Simulation summary

| Formula | Space group | Case | Theory | Calculated band gap [eV] | lab value |
|---|---|---|---|---|---|
| tetragonal SnK2Cl6 | - | - | HSE06 hybrid DFT | 4.02 | - |
| MnCaLiH8 | #82 | - | HSE06 hybrid DFT | 3.62 | - |
| CuRu2W | #123 | keeping the WPt2Cu lattice | HSE06 hybrid DFT | 0.00 | - |
| CdS2O6F2 | P-3 | - | HSE06 hybrid DFT | 6.56 | - |
| Y4ScAu5 | P4/mmm | (110) surface, 9.9 Å film | DFT (PBEsol) | 0.00 | - |
| Tl3Ba2USe6 | C2/m | - | HSE06 hybrid DFT | 1.88 | - |
| AlMgGa2Zn4 | #12 | SL with (m, n) = (1, 1) | HSE06 hybrid DFT | 0.00 | - |
| MoCs2O2S2 | #14 | - | HSE06 hybrid DFT | 3.34 | - |
| Al2BAs3 | P3m1 | - | HSE06 hybrid DFT | 1.21 | - |
| CrCuSrSe3 | #63 | - | HSE06 hybrid DFT | 0.29 | - |
| ZnTiBr6 | R-3 | - | HSE06 hybrid DFT | 2.00 | - |
| CuY2KBr8 | #2 | - | r2SCAN+rVV10 | 2.18 | - |
| ZnHgSrF6 | #163 | - | HSE06 hybrid DFT | 4.93 | - |
| Zn4Ni3Ta3Cs6As10 | #115 | - | r2SCAN+rVV10 | 0.00 | - |
| ordered Si0.5Ge0.5 | #115 | under biaxial strain of +1.5% in the (100) plane | HSE06 hybrid DFT | 0.94 | Si0.5Ge0.5 (alloy, amorphous): optical gap = 1.43 eV (film, hydrogenated a-Si,Ge:H, about 50 at.% Ge, magnetron sputtered, Tauc plot) |
| IrNi2Nb2 | #127 | - | r2SCAN meta-GGA | 0.00 | - |
| ordered Mg0.5Cd0.5S | #7 | - | RS-DDH | 3.25 | - |
| PuFr2Br6 | #225 | - | HSE06 hybrid DFT | 2.38 | - |
| Ga2O3 | #206 | at a pressure of 3 GPa | DFT (PBEsol) | 2.60 | Ga2O3 (beta, monoclinic, C2/m) at ambient pressure: band gap = 4.6 eV (powder, 300 K, diffuse reflectance) |
| Ca4As6O19 | #197 | - | r2SCAN meta-GGA | 3.04 | - |
| ordered Na2.5Li0.5NiCO7P | #6 | - | HSE06 hybrid DFT | 5.37 | - |
| AlPtSc | #194 | - | r2SCAN meta-GGA | 0.00 | - |
| Ag3Co4Ir | #156 | - | r2SCAN meta-GGA | 0.00 | - |
| Be3HgS2Se2 | #25 | under biaxial strain of -0.8% in the (001) plane | evGW0@r2SCAN | 2.68 | - |
| Ga2NAs | #156 | under biaxial strain of -1% in the (0001) plane | HSE06 hybrid DFT | 0.00 | - |
| ZrCuCsSe3 | #63 | - | HSE06 hybrid DFT | 1.02 | - |
| GaHgCl4 | #2 | at a pressure of 1 GPa | HSE06+D3 | 3.87 | - |
| TiMnF6 | #225 | under biaxial strain of -1% in the (111) plane | DD-r2SCANH | 5.71 | - |
| ordered Cs0.5Rb0.5MgSb | #99 | - | DD-r2SCANH | 1.87 | - |
| ZrRh2Te3 | #11 | - | HSE06 hybrid DFT | 0.00 | - |
| ZnVCrO4 | I41/a | random alloy | HSE06 hybrid DFT | 2.88 | - |
| CaCs2Te2 | #72 | - | HSE06 hybrid DFT | 3.06 | - |